First-principles data

compound & space group & system & observed & theory & remark & top zone-centre optical mode [cm-1] \\
\hline
AlBP2 & R3m & - & - & PBEsol & without LO-TO splitting & 707 \\
matlockite-type PbFBr & - & - & - & PBEsol & without LO-TO splitting & 263 \\
In3PSb2 & Imm2, No. 44 & - & - & LDA & without LO-TO splitting & 310 \\
rock-salt strontium monoselenide & - & - & zone-centre TO phonon = 141 cm⁻¹ & LDA & without LO-TO splitting & 144 \\
Na2HgS2 & I4/mmm & - & - & PBEsol & without LO-TO splitting & 371 \\
intermetallic RuCuAl2 & P4/mmm, No. 123 & - & - & PBEsol & without LO-TO splitting & 413 \\
Re2Sb4O13 & P21/c, No. 14 & - & - & r²SCAN+rVV10 & without LO-TO splitting & 993 \\
osbornite (titanium(III) nitride) & - & - & - & optB86b-vdW & without LO-TO splitting & 527 \\
Ta2NbC3 & I4/mmm & - & - & r2SCAN & without LO-TO splitting & 642 \\
Hf2ClF7 & Pm, No. 6 & - & - & r²SCAN+rVV10 & without LO-TO splitting & 643 \\
YAg2Sn & Fm-3m & - & - & PET-OMAD-S (machine-learned potential) & without LO-TO splitting & 155 \\
InS (indium(II) sulfide) & P63/mmc, No. 194 & - & InS (Pnnm): highest zone-centre phonon = 317.6 cm⁻¹ (single crystal, 300 K, Raman scattering) & vdW-DF-cx & without LO-TO splitting & 294 \\
titanium tin sulfide TiSnS4 & I-4, No. 82 & - & - & PET-OMAD-S (machine-learned potential) & without LO-TO splitting & 418 \\
yttrium indium nitride YInN2 & P-4m2, No. 115 & - & - & PET-OMat-S+D3(BJ) (machine-learned potential) & without LO-TO splitting & 558 \\
wurtzite beryllium monoxide & - & under 3 GPa pressure & BeO (bromellite, P63mc) at ambient pressure: highest zone-centre phonon = 1097 cm⁻¹ (Raman) & PET-OMAD-S (machine-learned potential) & without LO-TO splitting & 873 \\
wurtzite ZnS & P63mc & - & ZnS (F-43m): highest zone-centre phonon = 278 cm⁻¹ (at 16 K, by Raman scattering) & PBEsol & without LO-TO splitting & 339 \\
BeF2 (beryllium difluoride) & P1, No. 1 & - & - & r²SCAN+rVV10 & without LO-TO splitting & 956 \\
intermetallic Ti2CuAl & P4/mmm, No. 123 & - & - & PBEsol & without LO-TO splitting & 317 \\
cadmium iridium silicide CdIrSi3 & I4mm, No. 107 & - & - & PBEsol & without LO-TO splitting & 419 \\
TiSiC2 & P3m1, No. 156 & - & - & LDA & without LO-TO splitting & 731 \\
rock-salt yttrium monosulphide & Fm-3m, No. 225 & under 1 GPa pressure & - & PBEsol & without LO-TO splitting & 305 \\
platinum tin oxide PtSnO2 & R-3m, No. 166 & - & - & PET-OMat-S (machine-learned potential) & without LO-TO splitting & 477 \\
wurtzite boron monophosphide & - & - & BP (zinc blende, F-43m): highest zone-centre phonon = 794 cm⁻¹ (300 K, Raman scattering) & PET-OMAD-S (machine-learned potential) & without LO-TO splitting & 788 \\
D022 TaAl3 & I4/mmm & -1.2% biaxial strain in the (110) plane & - & EAM (force field) & without LO-TO splitting & 296 \\
zinc-blende SiGe & F-43m & at 1 GPa & Si0.5Ge0.5 (diamond-type random alloy, Fd-3m): highest zone-centre phonon = 490 cm⁻¹ (film, 300 K, Raman scattering) & PBEsol & without LO-TO splitting & 414 \\
rock-salt barium monosulfide & Fm-3m, No. 225 & -0.75% biaxial strain parallel to (111) & unstrained BaS (Fm-3m): highest zone-centre phonon = 150 cm⁻¹ (infrared reflection TO mode) & PBEsol & without LO-TO splitting & 151 \\
CdZnSe2 & R3m & - & - & PBEsol & without LO-TO splitting & 211 \\
InAuPdSn & P3m1 & - & - & r2SCAN & without LO-TO splitting & 188 \\
hexagonal lanthanum sesquioxide & P-3m1, No. 164 & - & highest zone-centre phonon = 408 cm⁻¹ (single crystal, Raman spectroscopy) & PBEsol & without LO-TO splitting & 439 \\
HfZrCN & P3m1, No. 156 & - & - & r2SCAN & without LO-TO splitting & 697 \\
intermetallic TiCu2Al & P4/mmm, No. 123 & - & - & MACE-MPA-0 (machine-learned potential) & doubtful: it relaxed to a cell whose proportions differ from the given one's by over 8%; without LO-TO splitting & 313 \\
indium scandium nitride InSc2N3 & P3m1, No. 156 & - & - & PET-OMAD-S (machine-learned potential) & without LO-TO splitting & 632 \\